First-principles data

At the r2SCAN level, Os2PbO6 [P-1, No. 2] shows a formation enthalpy of -1.19 eV per atom.
At the r²SCAN+rVV10 level, KH2SI [Pmma, No. 51] shows an electron band mass of 0.44 m₀.
According to r2SCAN, CoCa3B [P4/nmm, No. 129] has a ρ_calc of 2.38 g/cc, an energy relative to competing phases of 23 meV per atom, an atomisation energy per atom of 3.60 eV per atom and an electronic DOS g(E_F) of 0.48 per eV per atom.
At the r2SCAN level, NaTmTl2 [P4/mmm] shows a volume of 25.6 Å³/atom.
At the r2SCAN level, Al4AuPt [P4/mmm, No. 123] shows a calculated E_g of 0.00 eV.
At the r2SCAN level, BeThGe [P-6m2, No. 187] shows a r2SCAN resistivity of a square wire of width 8 nm at 300 K of 55.5 μΩ cm.
According to r²SCAN+rVV10, ordered Cs1.5Na0.5O [R-3m, No. 166] has a ρ_calc of 4.21 g/cc, an energy relative to competing phases of 67 meV per atom and an atomisation energy per atom of 2.70 eV per atom.
At the r2SCAN level, sudburyite (PdSb) shows a ρ_calc of 9.19 g/cc, an energy relative to competing phases of -33 meV per atom, an atomisation energy per atom of 3.75 eV per atom and an electronic DOS g(E_F) of 0.41 per eV per atom. As measured, it has a density of 9.37 g/cm³ (sudburyite, directly measured).
At the linear response in PBEsol level, ordered Ba0.5Sr0.5AlSi [Pmm2, No. 25] shows a total EPC strength of 0.83.
At the PBEsol level, Be [P63/mmc, No. 194] (uniaxially strained by -2.4% along [0001]) shows a volume of 7.7 Å³/atom. Measurements on unstrained Be (P63/mmc) find a volume of 8.11 Å³/atom (diffraction).
At the PBEsol level, MoBeO4 [I-4, No. 82] (remark: doubtful) shows a hole effective mass (harmonic mean over directions) of 2.407 m₀.
At the r²SCAN+U+rVV10 level, MgTiSeCl3 [P3m1] shows a volume of 22.6 Å³/atom.
At the r2SCAN level, SbF5 [I4/m] shows an electron Fröhlich coupling constant α of 4.32, an electron Fröhlich polaron binding energy E_pol of 208.3 meV, a hole Fröhlich coupling constant α of 22.64, a mean longitudinal optical phonon energy ħω_LO of 45 meV, an ε_∞ (polaron model input) of 2.12 and a static dielectric constant used in the polaron calculation of 5.5.
At the r²SCAN+rVV10 level, half-Heusler PtLuSb shows a DOS effective mass of electrons m_de of 0.04 m₀, an electron effective mass in the lightest direction of 0.05 m₀, a largest principal value of the conduction-band effective mass tensor of 0.05 m₀, an energy separation to the next conduction band at the CBM of 1.48 eV, a density of states effective mass of holes m_dh of 0.77 m₀ and a minimum eigenvalue of the hole effective-mass tensor of 0.21 m₀.
According to r²SCAN+rVV10, PbBa8Ge3 [Pm, No. 6] has a volume of 39.6 Å³/atom.
At the HSE06 level, Sn2Pr2O7 pyrochlore (remark: 4f levels left out) shows a calculated E_g of 4.39 eV.
According to PBE, MoP [I41md] (on the lattice of TaP) has a DOS within ~0.2 eV of E_F of 0.696 states/eV per atom and an average v_F of 3.559 10⁵ m/s.
According to PBE, Rb2CuMnCl6 [I4/mmm] has a net spin moment of 0.40 μB/atom.
At the r2SCAN level, AlGa5N6 [P3m1, No. 156] shows a lattice parameter a of 3.170 Å and a unit-cell edge length c of 15.46 Å.
At the r²SCAN+rVV10 level, AuSbTe [P3m1, No. 156] shows a volume of 25.2 Å³/atom.
According to PW91, cubic perovskite SnBaO3 (under an applied pressure of 5 GPa) (remark: doubtful) has a hole effective mass (harmonic mean over directions) of 0.968 m₀.
At the r²SCAN+D3(BJ) level, a two-dimensional crystal of TaSTe [R3m, No. 160] (2L) shows a cleavage energy of 0.48 J/m2.
At the HSE06+D3 level, WUO6 [R-3, No. 148] shows a volume of 14.2 Å³/atom.
At the r²SCAN+U level, LiTiF4 [I41md] shows a net spin moment of 0.17 μB/atom.